Calculated properties

When KCmS₂ [R-3m] is calculated with r2SCAN+rVV10, the distance to the convex hull is 0.0 meV atom⁻¹, the cohesive energy (E_coh) is 4.88 eV/atom, the crystallographic density Dx is 5.47 g/cc, the net magnetisation is 0.00 μB per formula unit and the formation energy E_f calculated with spin–orbit coupling (SOC) is -2.065 eV/atom.
We ran r2SCAN + spin-orbit coupling on Ca₅B₃O₉F [Cm] and found that its spin splitting ΔEVB is 0.00 meV and its CB spin splitting is 0.00 meV.
We ran an estimate of Ce³⁺'s light (PBEsol ΔSCF and a learned potential's force constants, scaled to measurement) on SrCaSiO4 [Pnma] and found that its estimated Ce³⁺ 5d→4f emission energy is 2.43 eV.
We ran optB88-vdW on BaB₆ [Pm-3m] and found that its bulk elastic modulus is 144 GPa.